Simulation summary

According to r2SCAN+rVV10 with HSE06 band edges, a missing N atom (v_N) in C9H5CrNO4 [P21/c] (in equilibrium with the host's decomposition products) has an energy of defect formation with the Fermi level at the gap centre of 2.19 eV.
At the r2SCAN level, GdWO4Br [P-1] shows a Θ_CW of -1.1 K.
At the HSE06+BSE level, C5FeO5 [C2/c] shows an energy of the first bright exciton of 2.442 eV.
According to r2SCAN, CsRbSiO3 [C2/m] has a r2SCAN band gap before spin-orbit correction of 4.64 eV.
According to r2SCAN, In2Ga6Al [Cmmm] has a worst-axis ρ_0λ of 11.4 ×10⁻¹⁶ Ω m².
At the v2-sregTM level, Bi incorporated on the Si sublattice (Bi_Si) (site 1 of 3) in PtNi2Si3 [R3m] (substituted fraction x = 1/12) shows a density of electronic states g(E) within roughly 0.4 eV on either side of the Fermi level of 0.404 states/eV per atom.
According to r2SCAN, Pb4Zr3TiO12 [P4/mmm] (at 2 GPa) has a harmonic mean of the directional hole effective masses of 0.496 m₀.
At the AK13 level, MgCd2Zn5Se8 [P3m1] shows a computed minimum direct band gap of 2.374 eV.
At the r2SCAN+rVV10 level, B1 YSb shows a phonon contribution to the Helmholtz free energy (T = 50 K) of 23 meV/atom, a phonon contribution to the Helmholtz free energy (T = 100 K) of 18 meV/atom, a phonon contribution to the Helmholtz free energy (T = 200 K) of -6 meV/atom, a phonon contribution to the Helmholtz free energy (T = 298 K) of -41 meV/atom, a phonon contribution to the Helmholtz free energy (T = 600 K) of -193 meV/atom and a phonon contribution to the Helmholtz free energy (T = 1000 K) of -455 meV/atom.
According to r2SCAN, Zr3TiZn2 [P4/mmm] has a shear modulus G of 35.5 GPa, a modulus of elasticity in tension of 95.8 GPa, a Poisson's ratio σ of 0.35, a calculated density of 6.51 g cm⁻³, a bulk modulus under hydrostatic loading of 105 GPa and a universal elastic anisotropy index of 1.4.
According to r2SCAN+rVV10, FeIrGa [Imm2] has a maximum on-site magnetic moment of 3.08 Bohr magnetons, a saturation magnetisation μ_0M_s of 0.98 T, a modulus of the electron spin polarization P(E_F) of 41 % and a ferromagnetic stabilization energy relative to the lowest competing magnetic order of 57 meV per magnetic atom.
At the r2SCAN level, MgAg6Zn [P-6m2] shows an ε_2^inter(0.5 eV) of 32, an ε_2^inter(0.75 eV) of 20, an ε_2^inter(1 eV) of 37, an ε_2^inter(1.25 eV) of 23, an ε_2^inter(1.5 eV) of 11 and an ε_2^inter(2 eV) of 3.2.
At the r2SCAN level, Fe3Al2Ge [P-3m1] shows a shear modulus G of 56 GPa and a modulus of elasticity in tension of 144 GPa.
According to r2SCAN, Co8Rh15WS32 [R-3m] (remark: the magnetic order is undecided) has a net magnetization of 0.05 Bohr magnetons per atom.
At the r2SCAN+rVV10 level, Rb2SrPaS4 [P2/m] shows a V_zz at the Sr nucleus of 4.10 ×10²¹ V/m², an EFG asymmetry parameter η at the Sr site of 0.46, a magnitude of e²qQ/h at the Sr site of 30.2 MHz and a highest ν_NQR(Sr) of 4.95 MHz.
At the r2SCANh level, orthorhombic GeS [Pnma] shows a computed minimum direct band gap of 1.840 eV. Experiment gives GeS (Pnma) a smallest direct gap of 1.7 eV (single crystal, 20 K, photoreflectance).
At the HSE06 level, SrCa5Te6 [C2/m] shows an electronic part of the relative permittivity (ε_el) of 5.72, an optical refractive index of 2.39, a birefringence magnitude of 0.001, a normal-incidence reflectance below the band gap of 0.168 and an electronic polarizability of 57.5 Å³ per formula unit.
According to r2SCAN, YRhCu [Cmcm] has a stiffness coefficient c44 of 30.0 GPa, a stiffness coefficient c55 of 68.6 GPa and a stiffness coefficient c66 of 37.4 GPa.
According to r2SCAN, La2Pd4Zn3Al [P-4m2] has a width of the energy range where the principal components of Re ε differ in sign of 0.00 eV and an average interband ε₂ between 800 and 2500 nm of 43.
At the r2SCAN with HSE06 band edges level, Co on Cu's site in Cu2CdGeSe2S2 [C2] (remark: further charges may be stable) shows a 300 K emission peak width (FWHM) for capture of a VBM hole by the 0 charge state of 0.22 eV.
At the r2SCAN level, MgCu4Zn2 [I4/mmm] shows a stiffness coefficient c11 of 149 GPa, a stiffness coefficient c12 of 115 GPa, a stiffness coefficient c13 of 72.1 GPa, a stiffness coefficient c33 of 202 GPa, a stiffness coefficient c44 of 25.3 GPa and a stiffness coefficient c66 of 64.0 GPa.
At the r2SCAN level, Zr6Co16Ge7 [Fm-3m] shows an upper limit of the phonon spectrum of 343 1/cm, a phonon band centre of 202 1/cm, a Debye temperature Θ_D based on the mean phonon frequency ⟨ω⟩ of 387 K, a largest gap in the phonon spectrum of 0 1/cm, an E_ZPE of 37.5 meV/atom and a specific heat c_v at 298 K of 0.333 J/(g K).
At the SG4 level, the (11-20) surface plane of HgBiAs [R3m] (8.0 Å slab) (remark: doubtful: it includes the strain energy of another functional's geometry) shows a γ_surf of 0.33 J/m².
According to r2SCAN shifted to the HSE06 gap, NaBa4Al2B8O18Br3 [P42nm] has a refractive index in the long-wavelength limit of 1.71, an electronic part of the relative permittivity (ε_el) of 2.91, a RI at 589 nm of 1.73, an optical anisotropy Δn in the long-wavelength limit of 0.011, a Δn at 589 nm of 0.011 and a V_d of 53.
According to r2SCAN+rVV10, Ni2Te [P4/nmm] (ISPIN = 1) has a formation enthalpy of -0.03 eV atom⁻¹.
According to r2SCAN+rVV10, InSn2Bi [I-42d] has an ω_p of 1.58 eV, an rms electron group velocity at E_F of 5.69 ×10⁵ m/s, a ρλ of 117 ×10⁻¹⁶ Ω m², a minimum plasma frequency of 1.57 eV, a highest plasma frequency ω_p in any direction of 1.60 eV and an electrical resistivity times electron mean free path (ρ·λ) for transport along the best axis of 116 ×10⁻¹⁶ Ω m².
At the r2SCAN level, CrFeRh4Ga2 [P4/mmm] (remark: metallic, and in good metals electrons carry most of the heat) shows a ratio of bulk modulus to shear modulus of 2.17, a longitudinal wave velocity of 5.86 km/s, a transverse acoustic velocity of 3.13 km/s, an average sound speed v_avg of 3.50 km/s, a Debye temperature (Θ_D) of 437 K and a κ_min of 1.2 W m⁻¹ K⁻¹.
According to HSE06+SOC, electrons in MgCdSeS [R3m] has a maximum power factor divided by relaxation time at room temperature of 1.7 ×10¹⁰ W/(m K² s), a maximum power factor divided by relaxation time at 600 K of 4.8 ×10¹⁰ W/(m K² s) and a maximum power factor divided by relaxation time at 900 K of 8.6 ×10¹⁰ W/(m K² s).
At the r2SCAN+rVV10 level, Fd-3m CoAl2O4(100) on C2/m Al2O3(100) shows a work of interfacial separation of 1.36 J/m², a shortest film–substrate distance of 1.79 Å and an interface dipole barrier of 0.0550 eV.
According to r2SCAN, LaYO3 [R-3] has a volume per atom of 16.0 Å3/atom.
At the r2SCAN level, MoTe2O7 [P21/c] shows a formation enthalpy of -1.47 eV atom⁻¹.
At the r2SCAN+rVV10 level, P42/mnm TaO2 (101) on Cmc21 BaZnF4 (110) (remark: this method failed a lab check: work of separation) shows a work of interfacial separation of 1.47 J/m².